At the MACE-MPA-0 (machine-learned potential) level, ordered Mg₀.₂₅Cd₀.₅Hg₀.₂₅S₀.₂₅Se₀.₇₅ (Pm) shows a mean atomic volume of 28.7 Å^3/atom.
At the r²SCAN level, Sr₂Pt(OH)₂S₂ (P2₁/c) shows a mean atomic volume of 17.2 Å^3/atom.
According to r²SCAN+rVV10, BaSnS₂ (Pmn2₁) has a mean atomic volume of 28.5 Å^3/atom. In experiments on BaSnS2 (P21/c), the volume is 28.57 Å³/atom (diffraction).
According to PBEsol, Ba3SrMg2Si4O14 (Cm) (+2% uniaxial strain along [010]) has a mean atomic volume of 15.0 Å^3/atom.
According to r²SCAN, ErNiRh₂B (P4/mmm) has a mean atomic volume of 13.6 Å^3/atom.
According to SevenNet-0 (machine-learned potential), SrPdAlSi2 (I-4m2) has a mean atomic volume of 19.2 Å^3/atom.
According to r²SCAN, Pd₁₈Ge₉F (P6̄) (spin polarisation off) has a mean atomic volume of 15.0 Å^3/atom.
At the LDA level, ScZn₂SbO₆ (R3) shows a mean atomic volume of 10.9 Å^3/atom.
At the r²SCAN level, KNaGdTaO₅ (P4/nmm) shows a mean atomic volume of 14.7 Å^3/atom.
According to r²SCAN, Zr₄VNi₄P₄ (I4/m) has a mean atomic volume of 14.2 Å^3/atom.
According to r²SCAN, ordered ZnS₀.₂₅Se₀.₅Te₀.₂₅ (P4̄m2) has a mean atomic volume of 23.3 Å^3/atom.
According to r²SCAN, KAu₃Si₂ (C2/m) has a mean atomic volume of 22.5 Å^3/atom.
At the LDA level, Mg2SnSiAs4 (I-4) shows a mean atomic volume of 24.9 Å^3/atom.
According to r²SCAN+U, CuMnWO6 (P42nm) has a mean atomic volume of 10.3 Å^3/atom.
According to HISS, Hg₂MnPN₄ (Fmm2) has a mean atomic volume of 12.6 Å^3/atom.
At the r²SCAN level, TiAu (P4/mmm) shows a mean atomic volume of 16.6 Å^3/atom. Measurements on TiAu (Pm-3m) find a volume of 17.23 Å³/atom (diffraction).